Calculated properties

Q: What does DFT-r2SCAN give for Pd2RhLi3 [No. 187] (remark: the magnetic order is undecided)?
A: The maximum on-site magnetic moment is 0.18 μ_B, the saturation magnetization is 0.02 T, the magnitude of the spin polarisation P at the Fermi energy is 12 % and the FM stabilisation energy against the most favourable competing order is 2 meV per magnetic atom.

Q: What does DFT-r2SCAN give for K2TcI6 [P21/c]?
A: The maximum on-site magnetic moment is 2.39 μ_B, the saturation magnetization is 0.00 T and the FM stabilisation energy against the most favourable competing order is -7 meV per magnetic atom.

Task: estimate the DFT-r2SCAN result for Re7CoN2 [P-6m2].
Answer: maximum on-site magnetic moment 1.78 μ_B, saturation magnetization 0.00 T, magnitude of the spin polarisation P at the Fermi energy 0.0 % and FM stabilisation energy against the most favourable competing order -101 meV per magnetic atom

Task: estimate the r2SCAN+rVV10 result for CaFe4P4 [P4/mmm].
Answer: maximum on-site magnetic moment 1.69 μ_B, saturation magnetization 0.00 T, magnitude of the spin polarisation P at the Fermi energy 0.0 % and FM stabilisation energy against the most favourable competing order -24 meV per magnetic atom

Task: estimate the DFT-r2SCAN result for MnFe3As2 [P4mm].
Answer: maximum on-site magnetic moment 3.81 μ_B, saturation magnetization 0.00 T, magnitude of the spin polarisation P at the Fermi energy 0.0 % and FM stabilisation energy against the most favourable competing order -51 meV per magnetic atom

In the lab, Mn(OH)2 (P-3m1) shows an ordered moment of 4.95 μB (powder, for Mn, low-temperature magnetic structure determination).
Q: What does r2SCAN+rVV10 give for pyrochroite manganese hydroxide [No. 164]?
A: The maximum on-site magnetic moment is 4.25 μ_B, the saturation magnetization is 0.00 T and the FM stabilisation energy against the most favourable competing order is -8 meV per magnetic atom.

Q: What does DFT-r2SCAN give for CuPtPd2 [No. 131] (remark: the magnetic order is undecided)?
A: The maximum on-site magnetic moment is 0.27 μ_B, the saturation magnetization is 0.12 T, the magnitude of the spin polarisation P at the Fermi energy is 19 % and the FM stabilisation energy against the most favourable competing order is 2 meV per magnetic atom.

Task: estimate the DFT-r2SCAN result for Fe3Co4Si [P4/nmm].
Answer: maximum on-site magnetic moment 3.13 μ_B, saturation magnetization 2.03 T, magnitude of the spin polarisation P at the Fermi energy 11 % and FM stabilisation energy against the most favourable competing order 116 meV per magnetic atom

Q: What does DFT-r2SCAN give for ZnMnBaP2 [No. 129]?
A: The maximum on-site magnetic moment is 3.70 μ_B and the saturation magnetization is 0.00 T.

Q: What does DFT-r2SCAN give for CoFe3Ta2 [No. 194]?
A: The maximum on-site magnetic moment is 2.48 μ_B, the saturation magnetization is 1.19 T and the magnitude of the spin polarisation P at the Fermi energy is 3 %.

Q: What does r2SCAN+U give for V3ScNaO5 [No. 26]?
A: The maximum on-site magnetic moment is 2.19 μ_B.

Task: estimate the r2SCAN+U result for MnOF2 [No. 127].
Answer: maximum on-site magnetic moment 2.87 μ_B, saturation magnetization 0.68 T, magnitude of the spin polarisation P at the Fermi energy 100 % and FM stabilisation energy against the most favourable competing order 110.4 meV per magnetic atom

Q: What does DFT-r2SCAN give for silver(II) sulfate [No. 2]?
A: The maximum on-site magnetic moment is 0.44 μ_B, the saturation magnetization is 0.00 T and the FM stabilisation energy against the most favourable competing order is -52 meV per magnetic atom.

Q: What does DFT-r2SCAN give for VCrReMn [P4/nmm]?
A: The maximum on-site magnetic moment is 3.26 μ_B, the saturation magnetization is 0.13 T and the magnitude of the spin polarisation P at the Fermi energy is 59 %.

Q: What does r2SCAN+U give for NiLa4LiO8 [No. 65]?
A: The maximum on-site magnetic moment is 0.89 μ_B, the saturation magnetization is 0.00 T and the FM stabilisation energy against the most favourable competing order is -1 meV per magnetic atom.

Task: estimate the r2SCAN+U+rVV10 result for vanadium(II) bromide [No. 164].
Answer: maximum on-site magnetic moment 2.57 μ_B, saturation magnetization 0.00 T and FM stabilisation energy against the most favourable competing order -19 meV per magnetic atom

Task: estimate the DFT-r2SCAN result for Ti2NaTe2Se [No. 166].
Answer: maximum on-site magnetic moment 0.89 μ_B, saturation magnetization 0.00 T, magnitude of the spin polarisation P at the Fermi energy 0.0 % and FM stabilisation energy against the most favourable competing order -71.4 meV per magnetic atom

Task: estimate the DFT-PBE result for Mn3CoSi [P213].
Answer: maximum on-site magnetic moment 2.28 μ_B, saturation magnetization 0.00 T, magnitude of the spin polarisation P at the Fermi energy 0.0 % and FM stabilisation energy against the most favourable competing order -67 meV per magnetic atom

Task: estimate the r2SCAN+rVV10 result for manganese carbodiimide [No. 62].
Answer: maximum on-site magnetic moment 3.81 μ_B, saturation magnetization 0.00 T and FM stabilisation energy against the most favourable competing order -170 meV per magnetic atom

Task: estimate the r2SCAN+U result for TiLi4F7 [No. 44] (remark: the magnetic order is undecided).
Answer: maximum on-site magnetic moment 0.74 μ_B, saturation magnetization 0.08 T and FM stabilisation energy against the most favourable competing order 0.0 meV per magnetic atom

Task: estimate the r2SCAN+U result for TiMnLa2O6 [No. 225].
Answer: maximum on-site magnetic moment 4.03 μ_B, saturation magnetization 0.00 T and FM stabilisation energy against the most favourable competing order -13 meV per magnetic atom

Task: estimate the r2SCAN+U result for Mn9Li2O16 [No. 81].
Answer: maximum on-site magnetic moment 3.96 μ_B, saturation magnetization 0.69 T and FM stabilisation energy against the most favourable competing order -9 meV per magnetic atom

Task: estimate the DFT-r2SCAN result for MnLi2TeSe [No. 105].
Answer: maximum on-site magnetic moment 4.31 μ_B, saturation magnetization 0.00 T and FM stabilisation energy against the most favourable competing order -69 meV per magnetic atom

Q: What does DFT-r2SCAN give for ZrCo2 [R-3m]?
A: The maximum on-site magnetic moment is 1.64 μ_B, the saturation magnetization is 0.62 T, the magnitude of the spin polarisation P at the Fermi energy is 19 % and the FM stabilisation energy against the most favourable competing order is 23 meV per magnetic atom.

Q: What does r2SCAN+rVV10 give for O3-cobalt dioxide?
A: The maximum on-site magnetic moment is 0.86 μ_B, the saturation magnetization is 0.00 T and the FM stabilisation energy against the most favourable competing order is -33 meV per magnetic atom.

Task: estimate the DFT-r2SCAN result for RuWV2P4 [No. 4].
Answer: maximum on-site magnetic moment 1.04 μ_B, saturation magnetization 0.00 T, magnitude of the spin polarisation P at the Fermi energy 0.0 % and FM stabilisation energy against the most favourable competing order -6 meV per magnetic atom

Q: What does DFT-r2SCAN give for Tc2SrO6 [No. 136]?
A: The maximum on-site magnetic moment is 0.77 μ_B, the saturation magnetization is 0.00 T, the magnitude of the spin polarisation P at the Fermi energy is 0.0 % and the FM stabilisation energy against the most favourable competing order is -29 meV per magnetic atom.

Q: What does DFT-r2SCAN give for Ag2F5 [C2/m]?
A: The maximum on-site magnetic moment is 0.33 μ_B.

Q: What does DFT-r2SCAN give for Pt2Co3Fe3 [No. 187]?
A: The maximum on-site magnetic moment is 3.08 μ_B, the saturation magnetization is 1.75 T, the magnitude of the spin polarisation P at the Fermi energy is 63 % and the FM stabilisation energy against the most favourable competing order is 45 meV per magnetic atom.

Q: What does DFT-PBE give for NiPrO3 perovskite [No. 62] (remark: 4f moments left out)?
A: The maximum on-site magnetic moment is 0.55 μ_B, the saturation magnetization is 0.14 T, the magnitude of the spin polarisation P at the Fermi energy is 33 % and the FM stabilisation energy against the most favourable competing order is 4 meV per magnetic atom.

In experiments on PtCo3 (phase not stated), the saturation magnetisation is 1.382 T.
Q: What does DFT-r2SCAN give for PtCo3 [No. 194]?
A: The maximum on-site magnetic moment is 2.09 μ_B, the saturation magnetization is 1.47 T, the magnitude of the spin polarisation P at the Fermi energy is 58 % and the FM stabilisation energy against the most favourable competing order is 148 meV per magnetic atom.

As measured, TlCrO3 (Pnma) has an ordered moment of 2.46 μB (for Cr, 1.5 K, neutron powder diffraction).
Task: estimate the DFT-r2SCAN result for TlCrO3 [R3c].
Answer: maximum on-site magnetic moment 2.35 μ_B, saturation magnetization 0.00 T and FM stabilisation energy against the most favourable competing order -34 meV per magnetic atom